Simulation summary

In the lab, MgB2 (P6/mmm) shows a linear thermal expansion coefficient of 8.3 10⁻⁶/K (298 K, approximate value), a heat capacity of 48 J/(mol K) (300 K) and a standard entropy of 8.6 cal/(mol K) (298 K). hexagonal MgB2 was studied in PET-OMAD-S (machine-learned potential), where its α_V/3 (300 K) equals 4.376 ppm/°C, its average Grüneisen parameter at 300 K equals 0.699, its isobaric heat capacity at 300 K equals 47.91 J/(mol K) and its S(298.15 K) equals 33.42 J/(mol K). Experiment gives AlSb (F-43m) a linear thermal expansion coefficient of 4.88 10⁻⁶/K (300 K), a Grüneisen parameter of 0.6 (high-temperature value, thermal expansion), a heat capacity of 10.92 cal/(mol K) (273.15 K) and a standard entropy of 63 J/(mol K) (zincblende, 298 K). AlSb (space group F-43m) was studied in PET-OMAD-S (machine-learned potential), where its α_V/3 (300 K) equals 2.602 ppm/°C, its average Grüneisen parameter at 300 K equals 0.300, its isobaric heat capacity at 300 K equals 45.50 J/(mol K) and its S(298.15 K) equals 65.12 J/(mol K). As measured, HfB2 (P6/mmm) has a linear thermal expansion coefficient of 6.3 10⁻⁶/K (hexagonal), a heat capacity of 11.89 cal/(mol K) (293 K) and a standard entropy of 42.9 J/(mol K) (hexagonal, 298 K). Within PBEsol, AlB2-type HfB2 is found to have an α_V/3 (300 K) of 4.729 ppm/°C, an average Grüneisen parameter at 300 K of 1.378, an isobaric heat capacity at 300 K of 48.30 J/(mol K) and a S(298.15 K) of 41.61 J/(mol K). L12 Pd3Pt (space group Pm-3m, #221) was studied in PET-OMAD-S (machine-learned potential), where its α_V/3 (300 K) equals 11.40 ppm/°C, its average Grüneisen parameter at 300 K equals 2.780, its isobaric heat capacity at 300 K equals 98.16 J/(mol K) and its S(298.15 K) equals 143.92 J/(mol K). As measured, Mo (Im-3m) has a linear thermal expansion coefficient of 4.8 10⁻⁶/K (293 to 373 K), a Grüneisen parameter of 1.57 (293 K, from expansion), a heat capacity of 24 J/(mol K) (bcc, 293 K) and a standard entropy of 6.83 cal/(mol K) (298 K, low-temperature calorimetry). Mo was studied in PET-OMAD-S (machine-learned potential), where its α_V/3 (300 K) equals 5.478 ppm/°C, its average Grüneisen parameter at 300 K equals 1.687, its isobaric heat capacity at 300 K equals 23.44 J/(mol K) and its S(298.15 K) equals 29.01 J/(mol K). Within PET-OMAD-S (machine-learned potential), AlInSb2 (space group P-4m2, #115) is found to have an α_V/3 (300 K) of 1.252 ppm/°C, an average Grüneisen parameter at 300 K of 0.141, an isobaric heat capacity at 300 K of 94.16 J/(mol K) and a S(298.15 K) of 154.72 J/(mol K). Experimentally, SrWO4 (I41/a) has a linear thermal expansion coefficient of 5.86 10⁻⁶/K (scheelite, in the basal plane, 303 K, X-ray powder diffraction), a heat capacity of 125.5 J/(mol K) (298 K) and a standard entropy of 138 J/(mol K) (tetragonal). scheelite SrWO4 (space group I41/a, #88) was studied in PBEsol, where its α_V/3 (300 K) equals 11.75 ppm/°C, its average Grüneisen parameter at 300 K equals 1.136, its isobaric heat capacity at 300 K equals 116.58 J/(mol K) and its S(298.15 K) equals 141.78 J/(mol K). Within PBEsol, CsCl-type RhAl is found to have an α_V/3 (300 K) of 8.628 ppm/°C, an average Grüneisen parameter at 300 K of 1.948, an isobaric heat capacity at 300 K of 45.42 J/(mol K) and a S(298.15 K) of 49.82 J/(mol K). NbV (space group Pm-3m, #221) was studied in PBEsol, where its α_V/3 (300 K) equals 7.908 ppm/°C, its average Grüneisen parameter at 300 K equals 1.647, its isobaric heat capacity at 300 K equals 50.02 J/(mol K) and its S(298.15 K) equals 67.04 J/(mol K). Experimentally, Pd3Sn (Pm-3m) has a linear thermal expansion coefficient of 12.8 10⁻⁶/K (293 K). Cu3Au-type Pd3Sn was studied in PBEsol (remark: doubtful: differences from other cells or methods may come from unequal k-meshes, smearings or other settings), where its α_V/3 (300 K) equals 12.02 ppm/°C, its average Grüneisen parameter at 300 K equals 2.552, its isobaric heat capacity at 300 K equals 98.76 J/(mol K) and its S(298.15 K) equals 151.24 J/(mol K). Experimentally, PbSe (NaCl type, Fm-3m) at ambient pressure has a standard entropy of 24.5 cal/(mol K) (298 K). Experimentally, PbSe (clausthalite, Fm-3m) at ambient pressure has a linear thermal expansion coefficient of 20 10⁻⁶/K (298 K). Experimentally, PbSe (cubic, Fm-3m) at ambient pressure has a heat capacity of 50.2 J/(mol K) (298 K). Within PBEsol, rocksalt PbSe (at 6 GPa) is found to have an α_V/3 (300 K) of 9.738 ppm/°C, an isobaric heat capacity at 300 K of 49.42 J/(mol K) and a S(298.15 K) of 92.50 J/(mol K). Ca3PbTe4 (space group Pm-3m) was studied in PET-OMAD-S (machine-learned potential), where its α_V/3 (300 K) equals 18.46 ppm/°C, its average Grüneisen parameter at 300 K equals 1.722, its isobaric heat capacity at 300 K equals 200.00 J/(mol K) and its S(298.15 K) equals 355.20 J/(mol K). Within PBEsol, Al2AsP (space group P-4m2, #115) is found to have an α_V/3 (300 K) of 3.396 ppm/°C, an average Grüneisen parameter at 300 K of 0.494, an isobaric heat capacity at 300 K of 85.68 J/(mol K) and a S(298.15 K) of 97.72 J/(mol K). Within PET-OMAD-S (machine-learned potential), ZnCd3Se4 (space group Cm) is found to have an α_V/3 (300 K) of 4.206 ppm/°C, an average Grüneisen parameter at 300 K of 0.448, an isobaric heat capacity at 300 K of 192.32 J/(mol K) and a S(298.15 K) of 336.40 J/(mol K). Ba2Mg4Bi3As (space group Cm, #8) was studied in PET-OMAD-S (machine-learned potential), where its α_V/3 (300 K) equals 15.67 ppm/°C, its average Grüneisen parameter at 300 K equals 1.321, its isobaric heat capacity at 300 K equals 244.4 J/(mol K) and its S(298.15 K) equals 420.5 J/(mol K). In the lab, ZnS (F-43m) shows a linear thermal expansion coefficient of 6.7 10⁻⁶/K (cubic), a Grüneisen parameter of -0.14 (zincblende, low-temperature limit, from thermal expansion), a heat capacity of 46 J/(mol K) (298.15 K, evaluated table of thermochemical data) and a standard entropy of 57.7 J/(mol K) (cubic, 298 K). zincblende ZnS (space group F-43m, #216) was studied in PET-OMAD-S (machine-learned potential), where its α_V/3 (300 K) equals 6.240 ppm/°C, its average Grüneisen parameter at 300 K equals 0.731, its isobaric heat capacity at 300 K equals 45.22 J/(mol K) and its S(298.15 K) equals 58.96 J/(mol K). Within PBEsol, Ti4CN3 (space group Pm-3m, #221) is found to have an α_V/3 (300 K) of 6.304 ppm/°C, an average Grüneisen parameter at 300 K of 1.762, an isobaric heat capacity at 300 K of 145.04 J/(mol K) and a S(298.15 K) of 109.12 J/(mol K). As measured, AlP (F-43m) has a linear thermal expansion coefficient of 4.5 10⁻⁶/K (zinc blende), a heat capacity of 10 cal/(mol K) (298 K) and a standard entropy of 11.3 cal/(mol K) (298 K). B3 AlP was studied in PBEsol, where its α_V/3 (300 K) equals 2.898 ppm/°C, its average Grüneisen parameter at 300 K equals 0.452, its isobaric heat capacity at 300 K equals 41.32 J/(mol K) and its S(298.15 K) equals 42.46 J/(mol K). BaZn (space group Pm-3m) was studied in PET-OMAD-S (machine-learned potential), where its α_V/3 (300 K) equals 22.82 ppm/°C, its average Grüneisen parameter at 300 K equals 1.238, its isobaric heat capacity at 300 K equals 50.62 J/(mol K) and its S(298.15 K) equals 105.78 J/(mol K). Within PBEsol, half-Heusler MgPdSb (space group F-43m, #216) is found to have an α_V/3 (300 K) of 12.74 ppm/°C, an average Grüneisen parameter at 300 K of 1.781, an isobaric heat capacity at 300 K of 73.32 J/(mol K) and a S(298.15 K) of 106.53 J/(mol K). When LiF (Fm-3m) is measured, the linear thermal expansion coefficient is 32.9 10⁻⁶/K (283 K), the Grüneisen parameter is 1.63 (NaCl structure, from thermal data), the heat capacity is 41.6 J/(mol K) (298.15 K, evaluated compilation) and the standard entropy is 8.6 cal/(mol K) (298 K). Within PBE, LiF is found to have an α_V/3 (300 K) of 34.05 ppm/°C, an average Grüneisen parameter at 300 K of 1.749, an isobaric heat capacity at 300 K of 43.18 J/(mol K) and a S(298.15 K) of 36.96 J/(mol K). Within PET-OMAD-S (machine-learned potential), Pb4SeS3 (space group Pm-3m, #221) is found to have an α_V/3 (300 K) of 26.20 ppm/°C, an average Grüneisen parameter at 300 K of 2.720, an isobaric heat capacity at 300 K of 207.28 J/(mol K) and a S(298.15 K) of 385.44 J/(mol K). Within PET-OMAD-S (machine-learned potential), B2 LiMg (space group Pm-3m) is found to have an α_V/3 (300 K) of 32.19 ppm/°C, an average Grüneisen parameter at 300 K of 1.288, an isobaric heat capacity at 300 K of 46.74 J/(mol K) and a S(298.15 K) of 55.30 J/(mol K). Experiment gives Pb (Fm-3m) at ambient pressure a linear thermal expansion coefficient of 29.3 10⁻⁶/K (sheet and pipe), a Grüneisen parameter of 2.78 (at normal volume (V/V0 = 1)), a heat capacity of 6.32 cal/(mol K) (298 K) and a standard entropy of 15.5 cal/(mol K) (298 K, heat capacity integration). Within PET-OMAD-S (machine-learned potential), Pb (space group Fm-3m) (at 4 GPa) is found to have an α_V/3 (300 K) of 22.86 ppm/°C, an average Grüneisen parameter at 300 K of 2.792, an isobaric heat capacity at 300 K of 26.20 J/(mol K) and a S(298.15 K) of 59.47 J/(mol K).